According to r²SCAN+U shifted to the HSE06 gap, FePaSi2O8 (I-4m2) has a direct-transition absorption onset at α = 1 × 10⁴ cm⁻¹ of 3.47 eV, a calculated absorption onset energy minus bandgap of 0.10 eV, a direct-transition absorption onset at α = 10 × 10⁴ cm⁻¹ of 3.70 eV, an α_dir(589 nm) of 0.00 per μm and a limiting efficiency of a 0.5-micrometre-thick solar cell based on the direct absorption spectrum of 1.4 %. At the r²SCAN+rVV10 level, BaSbI (Cmcm) shows a principal EFG component Vzz at the Ba site of 1.39 ×10²¹ V/m², an asymmetry parameter of the electric field gradient at Ba of 0.05, a magnitude of the Ba quadrupole coupling constant of 7.94 MHz, a highest nuclear quadrupole resonance frequency of barium of 3.97 MHz and a principal EFG component Vzz at the Sb site of -53.9 ×10²¹ V/m². At the HSE06 level, SiO2 (R32) shows a calculated minimum direct band gap of 7.48 eV. In experiments on SiO2 (P42/mnm), the optical gap is 8.75 eV (single crystal, 290 K, optical absorption threshold). At the r²SCAN level, ordered NbGa0.5Al0.5 (P21/m, #11) shows a (ρλ)_max (worst transport axis) of 27.8 ×10⁻¹⁶ Ω m². At the r²SCAN+rVV10 level, MgB7(011) covered by rhombohedral InSe(0001), fit 2 shows a work of interfacial separation of 0.755 J m-2, a shortest nearest-neighbour distance across the interface of 2.12 Å and an interface dipole of -0.0926 eV. At the vdW-DF3-opt2 level, cubic MnKF3 (remark: in its own antiferromagnetic order) shows a net magnetic moment μ of 0.00 μB per atom. According to derived from diffusion Monte Carlo on cohesion (with LDA's fixed nodes) and from the RPA on formation and cohesion (on r²SCAN's orbitals), Sr2O2F2 (C2/m, #12) has a RPA underestimate of E_coh of 0.18 eV per atom. At the r²SCAN level, Rb4BeH6 (Cm) shows a density of states effective mass for electrons of 3.6 m_0, a Nc at 300 K of 1.7e+20 cm⁻³, an energy difference between the first and second conduction bands of 0.59 eV, a hole effective mass of 3.7 m_0, a density of states effective mass of holes of 5.7 m_0 and a Nv at 300 K of 3.4e+20 cm⁻³. At the r²SCAN+rVV10 level, CsCdRuCl6 (C2) shows a Nv at 300 K of 6.7e+20 cm⁻³, a valence-band separation Ev1 − Ev2 within the VBM spin channel of 0.00 eV and an energy distance to the opposite-spin VBM of 0.35 eV. According to r²SCAN + spin-orbit coupling, conduction electrons in C40 CrSi2 (remark: The undoped crystal's own electrons and holes change the coefficient by 10 μV/K or more up to 10¹⁹ per cm³ at 600 K and up to 10²⁰ at 900 K, and the second set's often at heavier doping and lower temperature too. Those values, of which some even have their sign reversed, hang on the gap, and on giving electrons and holes the same relaxation time. HSE06 gives these bands a gap of 1.37 eV) has a 300 K Seebeck coefficient when doped to 1e+18 carriers per cubic centimeter of -584 uV/K, a 300 K Seebeck coefficient when doped to 1e+19 carriers per cubic centimeter of -387 uV/K, a 300 K Seebeck coefficient when doped to 1e+20 carriers per cubic centimeter of -200 uV/K and a 300 K Seebeck coefficient when doped to 1e+21 carriers per cubic centimeter of -68 uV/K. At the r²SCAN level, Na4Cr3USe8 (sodium chromium uranium selenide) (R-3m, #166) shows a calculated E_gap of 0.00 eV. According to r²SCAN+U+rVV10, Tl4CrBr7 (thallium chromium bromide) (C2/m, #12) has a plasma frequency of 1.25 eV, a root-mean-square Fermi velocity of 3.41 ×10⁵ m/s, a product of electrical resistivity ρ and carrier mean free path λ of 127 ×10⁻¹⁶ Ω m², a smallest principal plasma frequency of 0.53 eV, a maximum plasma energy ħω_p of 1.95 eV and a ρ × λ (best axis) of 62.7 ×10⁻¹⁶ Ω m². At the r²SCAN level, Sr2Pt4Ga3Ge (strontium platinum gallium germanide) (P-4m2, #115) shows an occupation n_5d per Pt atom of 9.1, a band center ε_5d − EF of occupied Pt states of -3.54 eV, an occupation n_4s per Ga atom of 1.3, a band center ε_4s − EF of occupied Ga states of -6.76 eV, an occupation n_4p per Ga atom of 2.3 and a band center ε_4p − EF of occupied Ga states of -3.39 eV. At the r²SCAN level, NaAg3ZrSe4 (sodium silver zirconium selenide) (P-43m, #215) (under biaxial strain of +1% in the (111) plane) shows a calculated minimum vertical band gap of 1.983 eV. At the r²SCAN level, Sc3O2S2 (C2/m) shows an interband imaginary permittivity ε″ at 0.5 eV of 13, an interband imaginary permittivity ε″ at 0.75 eV of 6.3, an interband imaginary permittivity ε″ at 1 eV of 6.2, an interband imaginary permittivity ε″ at 1.25 eV of 3.8, an interband imaginary permittivity ε″ at 1.5 eV of 3.1 and an interband imaginary permittivity ε″ at 2 eV of 1.8. According to RPBE, a (010) slab of Sc5Te2 (scandium telluride) (Cmcm, #63) has a ΔE_N (RPBE) of -0.84 eV. According to r²SCAN, the (0001) surface of Nb10Si7 (P-31m) (ending in half a plane of Nb over 3 Nb) has an outward displacement of the outermost Nb atoms relative to the slab centre of -0.16 Å. At the r²SCAN+rVV10 shifted to the HSE06 gap level, CsAgHfCl6 (P-31c) shows a long-wavelength limit of the optical refractive index n∞ of 1.69, a high-frequency relative permittivity of 2.87, a refractive index n (λ = 589 nm) of 1.72, an optical birefringence (λ → ∞) of 0.018, a birefringence (λ = 589 nm) of 0.023 and a reciprocal dispersive power of 33. According to Boltzmann equation in r²SCAN, MgCaSi2O6 diopside has a fractional contribution of intermode tunnelling to κph at T = 300 K from the phonon Boltzmann equation in r2SCAN of 7.13 %, a κL anisotropy (max/min) at 300 K from the r²SCAN phonon BTE of 1.78, a minimum over directions of the lattice thermal conductivity κl at 300 K from r2SCAN Boltzmann transport of 6.01 W m⁻¹ K⁻¹, an average phonon broadening relative to mode frequency at 300 K from the BTE with the r2SCAN functional of 1.25 % and an average κL (r2SCAN, 300 K) of 7.83 W m⁻¹ K⁻¹. As measured, MgCaSi2O6 (C2/c) has a thermal conductivity of 4.96 W/(m K) (diopside, 298 K). At the HSE06 level, intermetallic Hf2Ti2Al3 (P6/mmm, #191) shows an E_f of -0.45 eV per atom. At the r²SCAN+rVV10 level, Re3Cs3S4I4 (Fm-3m, #225) (300 K) shows a lattice thermal conductivity of 0.26 W m⁻¹ K⁻¹, a κL (isotopically pure) of 0.26 W m⁻¹ K⁻¹, a lattice thermal conductivity including grain-boundary scattering (100 nm grains) of 0.23 W m⁻¹ K⁻¹, a lattice component of thermal diffusivity of 0.23 mm²/s, a heat capacity at constant volume (Cv) of 1.10 MJ/(m³ K) and a mode-heat-capacity-weighted average anharmonic linewidth as a percentage of frequency of 3.6. At the r²SCAN+rVV10 level, NbReMo2Se8 (niobium rhenium molybdenum selenide) (Pmm2, #25) (under biaxial strain of +1.5% in the (010) plane) (remark: without LO-TO splitting) shows an ω_max(Γ) of 320 cm⁻¹. According to r²SCAN, ZrNbAs (zirconium niobium arsenide) (Pmmn, #59) has an interband imaginary permittivity ε″ at 3 eV of 19 and an interband imaginary permittivity ε″ at 5 eV of 8.9. According to PBEsol, ordered Cd0.4Zn0.6S0.2Se0.8 (R3m, #160) (under biaxial strain of -4.5% in the (11-20) plane) has a minimum optical phonon frequency ω_min at the Γ point (imaginary modes negative) of 23.51 cm⁻¹.